At the DFT (r2SCAN) level, CaMn4S8 (space group R-3m) shows a resistivity times mean free path along worst axis of 78.1 ×10⁻¹⁶ Ω m² and a spin polarisation of current of 36 %.

According to DFT (r2SCAN), Cu6Zn5Si (space group No. 65) has a reflectance (450 nm) of 58 %, a reflectance (550 nm) of 56 %, a reflectance (633 nm) of 59 % and a reflectance (650 nm) of 61 %.

According to DFT (PBEsol), Sc6SeS4 (space group No. 12) has a density of 3.89 g/cm³, an energy above competing phases of 26 meV/atom and a states at Fermi level of 0.46 per eV per atom.

According to DFT (r2SCAN), CaMg9Pt2 (space group I41/amd) has a colour CIELAB (L*) of 89, a colour CIELAB (a*) of -1, a colour CIELAB (b*) of 6 and a colour CIELAB (C*) of 6.

According to SevenNet-l3i5 (machine-learned potential), Ta2Ni3Rh (space group R-3m) has a bulk modulus of 222 GPa.

At the r2SCAN+rVV10 level, RbMo2O2F9 (space group P2/c) shows an energy above hull of 0.0 meV/atom, a cohesive energy of 4.68 eV/atom and a density of 3.97 g/cm³.

According to HISS, MnFe5CoGe (space group No. 10) has a density of states within about 0.4 eV of the Fermi level of 0.244 states/eV per atom, a spin polarisation near the Fermi level of -23.43 % and a largest spin moment on one atom of 3.869 μB.

According to DFT (r2SCAN), Ta3AuZn2 (space group No. 123) has a lowest optical phonon at the zone centre (negative if imaginary) of 72.32 cm⁻¹.

According to MACE-MPA-0+D3(BJ) (machine-learned potential), Rb4Sr4AsPBi2 (space group No. 107) has a lowest optical phonon at the zone centre (negative if imaginary) of 12.53 cm⁻¹.

At the DFT (r2SCAN) level, KAgZnSeS (space group P-1) shows a lowest optical phonon at the zone centre (negative if imaginary) of 25.44 cm⁻¹, a mean electronic relative permittivity of 4.787 and a long-wavelength refractive index (mean over directions) of 2.188.

According to r2SCAN+rVV10, Cs3Ce2PuTe6 (space group No. 12) has an electrons per atom (filled shells, Cs 5p) of 6.0, a band centre from the valence band top (filled shells, Cs 5p) of -9.14 eV, an electrons per atom (filled shells, Ce 5d) of 1.7, an electrons per atom (filled shells, Ce 4f) of 1.2, a band centre from the valence band top (filled shells, Ce 4f) of -0.15 eV and an electrons per atom (filled shells, Pu 6d) of 2.0.

According to DFT (r2SCAN), RhPdPtCu (space group No. 99) has a mean interband ε2 from 800 to 2500 nm of 65.

At the DFT (r2SCAN) level, ordered Hf0.5Ti0.5O2 (space group No. 2) shows an elastic constant (C44) of 57.2 GPa, an elastic constant (C55) of 75.8 GPa, an elastic constant (C66) of 97.1 GPa, an elastic constant (C14) of 27.2 GPa, an elastic constant (C15) of 32.0 GPa and an elastic constant (C16) of -12.2 GPa.

At the DFT (r2SCAN) level, γ-bismuth triborate shows a rms displacement at 298 K (O, a) of 0.065 Å, a rms displacement at 298 K (O, b) of 0.073 Å and a rms displacement at 298 K (O, c) of 0.071 Å.

According to hybrid DFT (HSE06), Na3In2Hf4N8F (space group No. 156) has a computed band gap of 2.99 eV.

According to hybrid DFT (HSE06), Ba3SrSe3Te (space group No. 71) has an elastic Debye temperature of 212.2 K.

At the hybrid DFT (HSE06) level, interstitial scandium (Sc_i) in Sc4In2O9 (space group No. 165) (remark: further charges may be stable) shows a transition level above valence band (+3/+2) of 3.92 eV, a transition level below conduction band (+3/+2) of 1.51 eV, a transition level above valence band (+2/+1) of 4.88 eV and a transition level below conduction band (+2/+1) of 0.55 eV.

At the r2SCAN+rVV10 level, the (100) surface plane of silver chromium thiophosphate (space group No. 13) (top layer S, then 2 S) shows a cleavage energy of 17.8 meV/Å² and a tensile surface stress averaged over directions of 0.0 N/m.

At the r2SCAN+D4 level, the (11-20) surface plane of Ge2TeO6 (space group No. 157) shows a surface energy of 0.92 J/m2.

At the vdW-DF-C09 level, Ni3Zn3Si (space group No. 166) (remark: doubtful) shows a density of states within about 0.2 eV of the Fermi level of 0.473 states/eV per atom.

At the DFT (r2SCAN) level, Ca2Ni4InSb3 (space group No. 115) shows a unscreened plasma energy of free electrons of 4.61 eV, a least unscreened plasma energy over polarisations of 4.40 eV, a lowest plasmon of 14.53 eV, a plasmonic quality −ε1/ε2 at 633 nm of 0.19, a sunlight absorbed by an opaque piece of 44 % and a daylight through a 10 nm film of 43 %.

At the PBEsol ΔSCF, scaled to measurement level, Ba2Ca3Si2N6 (space group C2/m) shows an estimated energy of Ce³⁺'s lowest 4f-5d absorption of 1.83 eV.

According to DFT (r2SCAN), Au3Zn4 (space group No. 166) has a nearest neighbours (Au–Zn) of 2.54 Å.

At the r2SCAN+rVV10 level, cubic CdS (110) deposited on rhombohedral CuAlO2 (01-12) shows a work of separation of 0.81 J/m², a shortest distance across of 2.57 Å and an interface dipole of 0.34 eV.

At the r2SCAN+rVV10 with HSE06 band edges level, the CdSnAs2 (110)/InP (110) interface (remark: not checked against measurements) shows a valence offset (film less substrate) of 0.52 eV and a conduction offset (film less substrate) of -0.67 eV.

At the HSE06, intrinsic part, bands filled at 300 K level, HfTa11C6 (space group No. 157) (remark: two meshes differ by 20) shows a spin Hall conductivity in HSE06 with the spin along its own flow of 39 ħ/e S/cm.

At the hybrid DFT (HSE06) level, PdH2S4O14 (space group No. 14) shows a computed layer band gap of 3.42 eV.

At the r2SCAN+rVV10 level, C4H7CdN3O6S (space group No. 2) shows an elastic constant (C45) of 1.7 GPa, an elastic constant (C46) of 0.0 GPa and an elastic constant (C56) of -8.6 GPa.

At the r2SCAN+SOC level, valence-band holes in LaBi5O9 (space group No. 8) shows a highest power factor over relaxation time (300 K) of 9.6 ×10¹⁰ W/(m K² s), a highest power factor over relaxation time (600 K) of 11 ×10¹⁰ W/(m K² s) and a highest power factor over relaxation time (900 K) of 12 ×10¹⁰ W/(m K² s).

At the r2SCAN+U+rVV10 level, VO(SO4)·3H2O (space group No. 14) shows an other spins edge below the valence band top of 1.59 eV and an other spins edge above the conduction band bottom of 0.73 eV.

At the PET-MAD-S 1.6 (machine-learned potential) level, Pt2AgAu (space group P2/m) (+1% biaxial strain in the (001) plane) shows a lowest optical phonon at the zone centre (negative if imaginary) of 68.44 cm⁻¹.

According to DFT (r2SCAN), tungsten diboride (space group No. 59) has a permittivity at 633 nm (ε1) of 8.3 and a permittivity at 633 nm (ε2) of 20.